Computed values

When Mg2GeO4 in Cmc2_1 is calculated with PBEsol, the volume is 9.4 Å3/atom. Experiment gives Mg2GeO4 (Fd-3m) a volume of 10.01 Å³/atom (diffraction).